crystal	space group	system	measured	method	result
FeCoB2	Amm2, no. 38	-	-	optB86b-vdW	density of states within about 0.2 eV of the Fermi level 0.681 states/eV per atom; mean Fermi velocity 1.968 10⁵ m/s; spin polarisation near the Fermi level -27.58 %; largest spin moment on one atom 0.810 μB
double perovskite Sr2ZnUO6	-	-	-	r²SCAN	energy above hull 35 meV/atom; cohesive energy 5.77 eV/atom; density 6.89 g/cm³; formation energy with spin-orbit coupling -3.040 eV/atom
C23H25NO4	P-1, no. 2	pressure: 2 GPa	C23H25NO4 (P-1) at ambient pressure: volume = 9.66 Å³/atom (173 K, diffraction)	PET-MAD-S 1.6+D3(BJ) (machine-learned potential)	volume 8.2 Å³/atom
CdCl2-type NiI2	R-3m	-	-	HSEsol	electronic permittivity 5.51